First-principles data

rVV10 predicts that a freestanding sheet of C (R-3m) (2-layer stack) has a cleavage energy Ecl of 0.4 J m-2.

LAK gives Li2PdO2 (Immm) (-0.75% uniaxial strain along [010]) an energy relative to the unstrained structure of 0.349 meV per atom and an axial stress under uniaxial loading (tensile positive) of -1.048 GPa.

r2SCAN+rVV10 predicts that Zn3Tl2Se4 (C222) has a net spin moment of 0.0 μB/atom.

G0W0 with the Wannier-Mott model (from r2SCAN) predicts that NaSiC2 (P-3m1) has a G0W0-BSE energy of the first direct exciton of 2.37 eV.

r2SCAN+rVV10 gives CdMgCs2Cl6 (P-3m1) a theoretical energy band gap of 4.9 eV.

HSE06 gives MnNiTeO6 (P4_2nm) a mean atomic volume of 10 A^3/atom.

PBEsol predicts that D022 Al3Nb (I4/mmm) (+1% [110] uniaxial strain) has a theoretical energy band gap of 0.0 eV. When unstrained Al3Nb (tI8 (Al3Ti type), I4/mmm) is measured, the band gap is 0 eV (a metal, no gap).

PBE gives Mn2O3 (R-3) a site magnetic moment (max.) of 3.66 μ_B, a μ_0M_s of 0.00 T and a ferromagnetic stabilization energy relative to the lowest competing magnetic order of -112 meV per magnetic atom. As measured, Mn2O3 (Pbca) has an ordered moment of 3.5 μB (for Mn, 2 K, neutron powder diffraction).

derived from VASP (r2SCAN) and from harmonic phonons (PBEsol) gives NiSmNaO4 (I4mm) a volumetric heat capacity at 298 K (PBEsol, harmonic approximation) of 2.96 MJ/(m³·K).

r2SCAN+rVV10 predicts that Rb4Cu4Br7Cl4 (P4/mmm) (no spin) has a bulk modulus B0 of 33 GPa.

PBEsol, from the optical spectrum predicts that YMg5Pt (P4/mmm) (wavelength: 633, thickness: 10) has a ħω_p (Drude) of 4.42 eV.

PBE predicts that TaK3Te4 (R3c) has a mean atomic volume of 41 A^3/atom.

PW91 gives AlYNAs (P3m1) a mh* (harmonic average over directions) of 0.310 m0.

r2SCAN+rVV10 predicts that Os2Y2I (R-3m) has a mean atomic volume of 26 A^3/atom.

at 0 K, r2SCAN predicts that Rb2Se2O5 (P1) has a maximum rij^S of 3.47 pm/V, a max. n³r^S/ε (ε parallel to the field) of 2.20 pm/V and a clamped (n³r)_max of 13.3 pm/V.

r2SCAN predicts that Cu3AsS4 (I-42m) has a Hill shear modulus of 35.57 GPa, a Young's modulus E in the Hill approximation of 93.25 GPa, a c11 of 111.8 GPa, a c12 of 66.77 GPa, a c13 of 67.90 GPa and a c33 of 110.4 GPa. As measured, Cu3AsS4 (phase not stated) has a shear modulus of 47.5 GPa (298 K, ultrasound) and a Young's modulus of 132 GPa (298 K).

r2SCAN+rVV10 gives ZrPtSn (F-43m) a ρ of 10.47 g cm⁻³, a signed distance to the hull of all other phases (positive above) of -252 meV per atom and a cohesive energy (E_coh) of 6.34 eV atom⁻¹.

AM05 gives TaN (I4_1md) a mean atomic volume of 11 A^3/atom. When TaN (P6/mmm) is measured, the volume is 11.28 Å³/atom (diffraction).

r2SCAN gives Nb2TaCN2 (P-6m2) a mean atomic volume of 11 A^3/atom.

PBEsol+DMFT at 600 K with a fixed double counting gives Fe2IrH (P-3m1) (double counting: fixed, kelvin: 600) a DMFT magnetic-ion character of the band-edge states (lesser of the two edge values, 0 if there is no gap or a broad band defines it) of 0.0 %.

HSE06+D3 gives GaPb2O3Cl (R32) a formation energy per atom of -1.2 eV atom⁻¹.

r2SCANh predicts that KNaN2O6 (R3) (spin polarisation off) has a mean atomic volume of 14 A^3/atom.

PBEsol gives AlB2-type HfB2 (P6/mmm) (remark: doubtful) a room-temperature resistivity of 5 μΩ-cm. When HfB2 (P6/mmm) is measured, the resistivity is 8.8 μΩ cm (hexagonal, 298 K).

PBEsol predicts that SbGaNAs (Pmm2) has a theoretical energy band gap of 0.0 eV.

HSE06 predicts that BaCdSnAs2 (Cmc21) has a theoretical Eg (direct) of 1.26 eV.

PBE predicts that Sr2Mg2Pd6Pt3Al6 (R-3m) has a mean atomic volume of 18 A^3/atom.

HSE03 predicts that a freestanding sheet of MoSnSe3Te has a theoretical energy band gap of 0.0 eV.

PET-OMAD, quasi-harmonic to first order (on a structure that the potential relaxed and DFT didn't) gives ScNbGaC (P63mc) an average linear thermal expansion coefficient at room temperature (machine-learning potential) of 8.6 ppm/°C, an average coefficient of linear thermal expansion between 300 and 1000 K from a machine-learned interatomic potential of 9.6 ppm/°C, a mean Grüneisen constant at room temperature using a machine-learned force field of 1.37, an a-axis CTE at room temperature (MLIP) of 12.1 ppm/°C, a linear thermal expansivity parallel to b at room temperature (machine-learned force field) of 12.1 ppm/°C and an axial thermal expansivity (1/c)(dc/dT) at room temperature from an ML potential of 1.7 ppm/°C.

PBEsol predicts that Bi2Mg2Ba (P-3m1) has a lowest optical phonon frequency at Γ (imaginary shown as negative) of 50.67 cm^-1, a direction-averaged lattice contribution to the thermal conductivity at room temperature of 5.397 W/mK, a κL perpendicular to c at room temperature of 5.553 W/mK, a lattice thermal conductivity parallel to c (300 K) of 5.083 W/mK and a directionally averaged lattice thermal conductivity at room temperature without isotope scattering of 5.445 W/mK.

r2SCAN gives Ni12Na2As7 (P-6) a net spin moment of 0.0 μB/atom.

r2SCAN gives LiSrTa2O7H (Ama2) a mean atomic volume of 12 A^3/atom.

r2SCAN, for the best-conducting or the mean polarisation predicts that Zr4HCl4 (R3m) has an energy of the lowest-lying plasmon mode for the most conducting or the mean polarization of 20.19 eV.